orthorhombic Bi2SiO5 (No. 36) / r²SCAN / K_0 75 GPa [experiment: Bi2SiO5 (monoclinic ferroelectric, Cc): bulk modulus = 69 GPa (300 K, high-pressure synchrotron powder XRD)]
GaZnIrNi (No. 216) / r²SCAN / modulus of hydrostatic compression 200 GPa